| compound | symmetry | system | experiment | functional | remark | result |
|---|---|---|---|---|---|---|
| CFe2Si2Tb2 | C2/m | - | - | r2SCAN | With all its spins parallel, the crystal lies 43 meV per spin above this order in r2SCAN, which is far less than in the model. So its spins don't follow the model, and none of these values can be relied on | Curie Weiss temperature without 4f moments -778 K |
| CdGeIn2N4 | I-42m | phosphorus substitutional on germanium | - | a hydrogen-like model (on r2SCAN's band mass) | a hydrogen-like estimate | defect's donor level by HSE06, below the conduction-band bottom 0.01 eV; defect's deepest level by HSE06, from the nearer band edge 0.01 eV |
| IrRhRuW | Pmmm | - | - | r2SCAN | - | resistivity times mean free path along worst axis 11.6 ×10⁻¹⁶ Ω m² |
| TaC(100)–Bi2Te3 monolayer interface | - | - | - | r2SCAN+rVV10 | - | unrelaxed work of separation 0.661 J/m²; spacing 3.04 Å; work function of the contact 3.64 eV; change of vacuum level on adding the sheet 0.514 eV |
| AuPt2Sr2 | C2/c | - | - | r2SCAN | - | nearest neighbours (Pt–Pt) 2.67 Å; nearest neighbours (Pt–Au) 2.75 Å; nearest neighbours (Sr–Pt) 3.07 Å |
| NASICON-type O12P3RbSn2 | - | - | - | r2SCAN | - | bulk modulus 61 GPa |
| AuNa2 | I4/mcm | - | - | r2SCAN | - | colour CIELAB (L*) 90; colour CIELAB (a*) 0.00; colour CIELAB (b*) 10; colour CIELAB (C*) 10 |
| FeSn2 | P4/mmm | - | FeSn2 (I4/mcm): volume 18.97 Å³/atom (diffraction) | HSE06 | - | volume 21.4 Å³/atom |
| LaAu2Al5 | Immm | - | - | r2SCAN | - | mean interband ε2 from 800 to 2500 nm 35 |
| lithiowodginite (LiO8Ta3) | - | magnesium substitutional on lithium | - | r2SCAN with HSE06 band edges | further charges may be stable | unpaired electrons (charge +1) 0.00; unpaired electrons (charge 0) 1 |
| ZrPt2Se5Te | Cm | - | - | BEEF-vdW | - | hole mass (harmonic mean over directions) 0.744 m_e |
| TlCuPuS3 | Cmcm | - | - | r2SCAN | - | mean Bader charge (Tl) 0.68 e; mean Bader charge (Cu) 0.48 e; mean Bader charge (Pu) 1.90 e; mean Bader charge (S) -1.02 e |
| Lu2O5Zn2 | P21/c | - | - | r2SCAN | - | density 8.11 g/cm³; energy above competing phases 63 meV/atom; cohesive energy 5.68 eV/atom |
| Ga5PtRh4 | P4/mmm | - | - | r2SCAN | - | colour CIELAB (L*) 73; colour CIELAB (a*) 3; colour CIELAB (b*) 2; colour CIELAB (C*) 3 |
| Rb3SmHo2Te6 | C2/m | - | - | r2SCAN+rVV10 shifted to the HSE06 gap | 4f levels left out | calculated onset above band gap 0.92 eV; onset of direct absorption at 10 per μm 2.94 eV; direct absorption at 589 nm 0.00 per μm; efficiency of an ideal solar cell 0.5 μm thick by direct absorption 4.1 % |
| TiTaC2 | R-3m | - | - | r2SCAN | - | nearest neighbours (Ti–C) 2.19 Å; nearest neighbours (Ta–C) 2.21 Å |